Values from experiment

[measured] BaTiO3 (tetragonal perovskite, P4mm, Z = 1): cell volume V = 64.32 Å³
[measured] LaHg (Pm-3m, 2 atoms per cell, diffraction): cell volume V = 56.49 Å³
[measured] UHg2 (hexagonal, P6/mmm, Z = 1): cell volume V = 69.43 Å³
[measured] Ce2Mn3Cu9P7 (P-6, Z = 1, 173 K, X-ray diffraction): cell volume V = 312.6 Å³
[measured] LuH9C4N2O8 (Pca21, Z = 4, 180 K, diffraction): cell volume V = 886.7 Å³
[measured] Eu2MgSi2O7 (P-421m, 24 atoms per cell, 295 K, powder XRD): cell volume V = 332.1 Å³
[measured] ThSb (Fm-3m, Z = 4, X-ray diffraction): cell volume V = 252.2 Å³
[measured] Tb4Ir7Ge6 (U4Re7Si6 type, Im-3m, 34 atoms per cell): cell volume V = 581.1 Å³
[measured] MnGe (cubic B20, P213, 8 atoms per cell, 1.8 K, neutron powder diffraction): cell volume V = 109.2 Å³
[measured] Ba3CaNb2O9 (P-3m1, 15 atoms per cell): cell volume V = 219.2 Å³
[measured] TlS (α-NaFeO2 type, R-3m, hexagonal axes, Z = 6, 298 K, X-ray diffraction): cell volume V = 293.7 Å³
[measured] Gd3Ni5Al19 (Cmcm, Z = 4, single crystal, 293 K, single-crystal X-ray diffraction): cell volume V = 1772 Å³
[measured] TiGe2 (Fddd, 24 atoms per cell, diffraction): cell volume V = 383.2 Å³
[measured] Ce5Sn3 (I4/mcm, Z = 4, diffraction): cell volume V = 978.8 Å³
[measured] Zr3AlC2 (P63/mmc, 12 atoms per cell, powder XRD): cell volume V = 191.1 Å³
[measured] C4H8Cl2CoO2 (C2/c, Z = 4, 293 K, diffraction): cell volume V = 724.2 Å³